First-principles data

| Crystal | Symmetry | Case | Functional | Result | measured |
|---|---|---|---|---|---|
| Ca3MgTiN4 | P-1 | - | r²SCAN with independent particles and HSE06's gap | electronic contribution to the relative permittivity at the independent-particle level 5.54; Abbe value 11.6; spread in the absorption edge across light polarizations 0.12 eV; theoretical maximum solar cell efficiency for a film 500 nm thick 2.6 %; linear absorption coefficient at a wavelength of 589 nm 0.00 per μm | - |
| orthorhombic Rb3TaSe4 | Pnma | - | r²SCAN+rVV10 with independent particles and HSE06's gap | electronic contribution to the relative permittivity at the independent-particle level 4.41; Abbe value 9.9; spread in the absorption edge across light polarizations 0.07 eV; theoretical maximum solar cell efficiency for a film 500 nm thick 1.9 %; linear absorption coefficient at a wavelength of 589 nm 0.00 per μm | - |
| NbNBr2 | Imm2 | - | an independent-particle absorption spectrum (r²SCAN+D4, shifted to HSE06's gap) | electronic contribution to the relative permittivity at the independent-particle level 5.24; computed absorption onset offset E_onset − Eg 0.27 eV | - |
| triclinic NaNbBr2Cl6 | P-1 | gap: HSE06, wavelength: 633, thickness: 500 | r²SCAN with independent particles and HSE06's gap | electronic contribution to the relative permittivity at the independent-particle level 4.22 | - |
| rhombohedral Na3Cu3As2 | R-3m | - | an independent-particle absorption spectrum (r²SCAN, shifted to HSE06's gap) | electronic contribution to the relative permittivity at the independent-particle level 11.36; spread in the absorption edge across light polarizations 0.48 eV; computed absorption onset offset E_onset − Eg 0.28 eV | - |
| KAsP2O8 | P-3 | - | r²SCAN with independent particles and HSE06's gap | electronic contribution to the relative permittivity at the independent-particle level 2.68; Abbe value 55.1; spread in the absorption edge across light polarizations 0.16 eV; linear absorption coefficient at a wavelength of 589 nm 0.00 per μm | - |
| rhombohedral Cs2Re2S5 | R-3c | - | r²SCAN+rVV10 with independent particles and HSE06's gap | electronic contribution to the relative permittivity at the independent-particle level 6.13; spread in the absorption edge across light polarizations 0.07 eV; theoretical maximum solar cell efficiency for a film 500 nm thick 19.4 %; linear absorption coefficient at a wavelength of 589 nm 0.88 per μm | - |
| 2H-MoTe2 | P63/mmc | - | an independent-particle absorption spectrum (r²SCAN, shifted to HSE06's gap) | electronic contribution to the relative permittivity at the independent-particle level 15.66; spread in the absorption edge across light polarizations 0.11 eV; linear absorption coefficient at a wavelength of 1310 nm 0.00 per μm; birefringence value (Δn) at λ = 1310 nm 0.779; refractive index at 1310 nm 4.16; computed absorption onset offset E_onset − Eg 0.42 eV | electronic permittivity 20.3 (2H, in the basal plane, infrared reflectivity), size of the birefringence 1.54 (roughly, negative, for light of 1,550 nm, by spectroscopic ellipsometry, on exfoliated multilayer flakes), refractive index 3.3 (2H, at 1550 nm, along c, spectroscopic ellipsometry) |
| monoclinic Rb2KTaOS3 | Cm | gap: HSE06, wavelength: 1064, thickness: 500 | r²SCAN with independent particles and HSE06's gap | electronic contribution to the relative permittivity at the independent-particle level 3.89 | - |
| orthorhombic Na2CuGaP2 | Pmmn | - | r²SCAN+rVV10 with independent particles and HSE06's gap | electronic contribution to the relative permittivity at the independent-particle level 9.84; spread in the absorption edge across light polarizations 1.23 eV; theoretical maximum solar cell efficiency for a film 500 nm thick 24.8 %; linear absorption coefficient at a wavelength of 589 nm 6.57 per μm | - |
| rhombohedral Ca3AsP | R-3 | - | r²SCAN+rVV10 with independent particles and r²SCAN+rVV10's gap | electronic contribution to the relative permittivity at the independent-particle level 7.17; spread in the absorption edge across light polarizations 0.36 eV | - |
| Ba3NbSb3O | Pnma | - | r²SCAN+rVV10 with independent particles and HSE06's gap | electronic contribution to the relative permittivity at the independent-particle level 9.32; spread in the absorption edge across light polarizations 0.28 eV; linear absorption coefficient at a wavelength of 589 nm 29.93 per μm | - |
| TlPb2S2Br | C2/m | gap: own, wavelength: 589, thickness: 500 | r²SCAN+rVV10 with independent particles and r²SCAN+rVV10's gap | electronic contribution to the relative permittivity at the independent-particle level 9.06 | - |
| TlAu(CN)4 | C2/m | gap: own, wavelength: 589, thickness: 500 | r²SCAN with independent particles and r²SCAN's gap | electronic contribution to the relative permittivity at the independent-particle level 3.26 | - |